| crystal | space group | system | theory | remark | result | experiment |
|---|---|---|---|---|---|---|
| Pd$_5$Cu$_2$Au$_5$ | C2/m, No. 12 | - | DFT (r2SCAN) | - | states at the Fermi level per eV per atom of its element (Pd 4d) 0.53; states at the Fermi level per eV per atom of its element (Cu 3d) 0.12; states at the Fermi level per eV per atom of its element (Au 5d) 0.12 | - |
| Li$_3$SbO$_4$ | P$\bar{4}$3n, No. 218 | - | hybrid DFT (HSE06) | - | hole mass (harmonic mean over directions) 1.612 m_e; highest zone-centre vibration of the computed cell 767.6 cm⁻¹ | - |
| LiZrRhPb | F$\bar{4}$3m, No. 216 | - | DFT (r2SCAN) | - | density 9.762 g/cm³; mean distance to the nearest neighbour 2.825 Å; lattice constant a 6.525 Å; mean distance from the Pb site to its 8 nearest neighbours 2.825 Å | - |
| Na2AuSb | Cmcm | at 300 K | r2SCAN+rVV10 | - | frequency below which heat is carried in 100 nm grains (50%) 30 cm-1; frequency below which heat is carried in 100 nm grains (90%) 132 cm-1 | - |
| MnTiV$_2$O$_6$ | P1, No. 1 | - | r2SCAN+U | - | elastic constant (C45) -14.3 GPa; elastic constant (C46) -3.3 GPa; elastic constant (C56) -6.2 GPa | - |
| orthorhombic Cu$_4$SnS$_4$ | - | - | DFT (r2SCAN) | - | theoretical band gap 0.00 eV | band gap = 0.92 eV |
| lime (CaO) | - | Ca 2p3/2 core level | hybrid DFT (HSE06) | - | binding energy from the valence band top 342.27 eV | - |
| Zn5SnSe4Te2 | Pmm2 | - | DFT (PBEsol) | - | formation energy -0.13 eV per atom | - |
| Nb$_3$PbO$_6$ | P6$_3$22, No. 182 | - | MACE-MPA-0 (machine-learned potential) | without LO-TO splitting | highest zone-center phonon 570 cm⁻¹ | - |
| Au$_5$Sn$_7$ | C2/m, No. 12 | 119Sn Mössbauer spectrum | DFT (r2SCAN) | - | mean isomer shift against CaSnO3 or SnO2 2.54 mm/s | - |
| GeSi$_2$As$_3$(20$\bar{1}$) surface | C2/m, No. 12 | top layer As, then 2 As | r2SCAN+rVV10 | - | outer atoms move out from slab middle (As) -0.01 Å | - |
| cryolite-type Na$_3$CrF$_6$ | - | - | r2SCAN+U | - | hole mass (at 9° from the normal to the ab plane) 21 m_e; hole mass (along b) 29 m_e; hole mass (at 9° from a) 35 m_e | - |
| Ca$_2$MgAg$_3$(10$\bar{1}$0) surface | P$\bar{3}$m1, No. 164 | 8.7 Å slab | PET-OMAD-S (machine-learned potential) | - | surface energy 0.74 J/m² | - |
| La2AgC2 | C2/c | - | DFT (r2SCAN) | - | electrons per atom (filled shells, C 2p) 3.0; band centre from the Fermi level (filled shells, C 2p) -4.15 eV | - |
| InBiO$_4$ | Cmmm, No. 65 | (001) biaxial strain, ε = +1.5% | SevenNet-l3i5 (machine-learned potential) | - | energy relative to the unstrained cell 3.726 meV/atom; mean in-plane stress, positive in tension 2.804 GPa | - |
| Cs$_2$CuMnI$_6$ | I4/mmm, No. 139 | - | r2SCAN+U+rVV10 | - | hole mass (in the ab plane) 0.57 m_e; hole mass (along c) 8.9 m_e | - |
| MgAgBi | R3m, No. 160 | - | r2SCAN+rVV10 | - | wavelength (dip in reflectance) 490 nm; reflectance (dip in reflectance) 53 % | - |
| Ta$_2$Ni$_2$Ir | P4/mbm, No. 127 | - | DFT (r2SCAN) | - | mean interband ε2 from 800 to 2500 nm 29 | - |
| TiO$_2$-II | - | point defect $\mathrm{F_{O}}$ | r2SCAN with HSE06 band edges | further charges may be stable | zero phonon line (hole capture at charge 0) 3.77 eV; relaxation energy (hole capture at charge 0) 0.68 eV; mean phonon energy (hole capture at charge 0) 84 meV; lower bound on the Huang Rhys factor (hole capture at charge 0) 8.1; classical barrier to nonradiative capture (hole capture at charge 0) 3.49 eV; emission peak if radiative (hole capture at charge 0) 3.09 eV | - |
| KIrCl$_4$ | C2/c, No. 15 | - | r2SCAN+rVV10 | - | electron density of states mass 10 m_e; effective density of conduction states at 300 K 7.9e+20 per cm³; distance to the next conduction band 0.00 eV; hole mass 15 m_e; hole density of states mass 17 m_e; effective density of valence states at 300 K 1.7e+21 per cm³ | - |
| Hf$_6$IrSn$_2$ | P$\bar{6}$2m, No. 189 | - | DFT (r2SCAN) | - | states at the Fermi level per eV per atom of its element (Hf 5d) 0.76; states at the Fermi level per eV per atom of its element (Ir 5d) 0.30; states at the Fermi level per eV per atom of its element (Sn 5s) 0.011; states at the Fermi level per eV per atom of its element (Sn 5p) 0.17 | - |
| C$_{18}$H$_{18}$N$_4$NiO$_6$ | P$\bar{1}$, No. 2 | - | r2SCAN+rVV10 | - | volume 9.2 Å³ per atom | volume = 9.58 Å³/atom (295 K, diffraction) |
| Hf$_2$MoN$_3$ | P$\bar{6}$m2, No. 187 | neutral point defect $\mathrm{Hf_{Mo}}$, 48-atom supercell | hybrid DFT (HSE06) | - | density of states within about 0.4 eV of the Fermi level 0.374 states/eV per atom | - |
| SrVSi$_2$O$_6$ | C2/c, No. 15 | 300 K | r2SCAN+U | - | cubic forces at classical thermal displacements percent of harmonic 14; four phonon percent of heat carrying phonons scattering 8; tunnelling percent of conductivity 6 | - |
| Mg$_6$Rh$_5$In | Immm, No. 71 | - | DFT (r2SCAN) | - | electrons per atom (filled shells, Rh 4d) 8.9; band centre from the Fermi level (filled shells, Rh 4d) -1.95 eV; electrons per atom (filled shells, In 5s) 1.4; band centre from the Fermi level (filled shells, In 5s) -6.44 eV; electrons per atom (filled shells, In 5p) 2.9; band centre from the Fermi level (filled shells, In 5p) -3.14 eV | - |
| MgBe$_4$S$_5$(10$\bar{2}$) surface | P2$_1$, No. 4 | - | r2SCAN+rVV10 | - | surface energy 0.71 J/m² | - |
| Hg$_3$Se$_2$Te | Cc, No. 9 | - | mBEEF | doubtful: it includes the strain energy of another functional's geometry | formation energy -0.22 eV per atom | - |
| AgSb3S5 | C2/m | - | r2SCAN shifted to the HSE06 gap | - | refractive index at 589 nm (at 3° from c) 4.16; refractive index at 589 nm (along b) 5.05; refractive index at 589 nm (nearly perpendicular to the bc plane) 4.93 | - |
| ScRhSi | Pnma | - | DFT (r2SCAN) | - | plasma energy 2.7 eV; root mean square Fermi speed 0.36 ×10⁶ m/s; states of both spins at Fermi level 0.34 per eV per atom; electron phonon coupling lambda 0.28; transport electron phonon coupling 0.29; phonon energy below which half of the transport coupling lies 21 meV | - |
| a-Al$_{25}$Hf$_{12.5}$O$_{62.5}$ | - | point defect $\mathrm{Co_{Al}}$, mean value for the sites sampled | hybrid DFT (HSE06) | this method failed its lab check; a learned potential made the glass | transition level above valence band (+1/0) 0.59 eV; transition level below conduction band (+1/0) 5.14 eV; transition level above valence band (0/-1) 2.38 eV; transition level below conduction band (0/-1) 3.35 eV; transition level above valence band (-1/-2) 5.34 eV; transition level below conduction band (-1/-2) 0.39 eV | - |
| KInSi$_2$O$_6$ | C2/c, No. 15 | - | r2SCAN + SOC | - | valence spin splitting 0.00 meV; valence spin splitting coefficient α 0.00 eV Å; conduction spin splitting 0.00 meV; conduction spin splitting coefficient α 0.00 eV Å | - |
| Fm-3m Ar(100) on F-43m GaP(110) | - | - | r2SCAN+rVV10 | - | work of separation 0.116 J/m²; shortest distance across 3.45 Å; interface dipole -0.286 eV | - |